First-principles data

compound & symmetry & functional & remark & enthalpy of formation [eV per atom] & measured \\
\hline
Hg2Be3S4Se & R3m & r2SCAN+D4 & - & -0.69 & - \\
IrNi & Pm-3m & DFT-r2SCAN & - & 0.15 & - \\
MgZn2Se3 & Cc & DFT-r2SCAN & - & -1.05 & - \\
K2SnH6 & P-3m1 & MACE-MPA-0 (machine-learned potential) & - & -0.04 & - \\
Nb5S4 & I4/m & DFT-PBEsol & - & -1.02 & - \\
Ga3AlNSb2As & Pm & PET-MAD-S 1.6 (machine-learned potential) & - & -0.21 & - \\
SnSi6C & P-42m & DFT-HSE06 & doubtful: it includes the strain energy of another functional's geometry & 0.33 & - \\
RbAc4Sb3S2 & R3m & r2SCAN+rVV10 & - & -1.72 & - \\
Sr3Mo2Se7 & I4/mmm & PET-OMat-S (machine-learned potential) & - & -0.94 & - \\
KCu4AsS4 & P2_1 & PBE0 & - & -0.51 & - \\
ordered Cd0.8Zn0.2Te & I-4 & r2SCAN+rVV10 & - & -0.52 & - \\
NdRu4B4 & I41/acd & DFT-r2SCAN & - & -0.49 & - \\
CsFeTi2O6 & C2/c & r2SCAN+U & - & -2.65 & - \\
VNb3C2N2 & P3m1 & DFT-r2SCAN & - & -0.77 & - \\
CePt2 & Fd-3m & LAK & - & -1.14 & - \\
ordered MgTe0.5S0.5 & Cm & DFT-PBEsol & - & -1.08 & - \\
C16H18Br2Sn & P2_1 & r2SCAN+rVV10 & - & -0.09 & - \\
Ba3Au4Bi4 & Immm & r2SCAN+rVV10 & - & -0.69 & - \\
Sc2Ru6C & Fm-3m & DFT-PBEsol & - & -0.18 & - \\
Si2Te5 & C2/m & LAK & doubtful: it includes the strain energy of another functional's geometry & 0.18 & - \\
ZnNi2IrO6 & R3 & r2SCAN+U & - & -1.15 & - \\
CsTcF5 & Pmc2_1 & DFT-r2SCAN & - & -2.73 & - \\
FeNi5Zn2C2 & I4/mmm & DFT-HSE06 & - & 0.08 & - \\
Sr2ZrGeS5 & Cmc21 & DFT-r2SCAN & - & -1.68 & - \\
Ti6Nb3Zn & P2_1/m & DFT-r2SCAN & - & 0.01 & - \\
BaZrN2 & P4/nmm & DFT-HSE06 & - & -1.38 & - \\
Na2LiBe2H7 & P-42_1m & DFT-r2SCAN & - & -0.31 & - \\
YCuAs2 & I4/mmm & SevenNet-l3i5 (machine-learned potential) & - & -0.81 & - \\
Sc6Sb2TeI6 & P-3m1 & DFT-r2SCAN & - & -1.29 & - \\
Ga2Al3S8 & C2/m & DFT-HSE06 & - & -0.89 & - \\
MoPt2-type VPt2 & - & r2SCAN, corrected for spin-orbit coupling & - & -0.60 & formation enthalpy = -111.6 kJ/mol (direct synthesis calorimetry at 1473 K) \\
BaSbO3 & C2/m & DFT-r2SCAN & - & -2.20 & - \\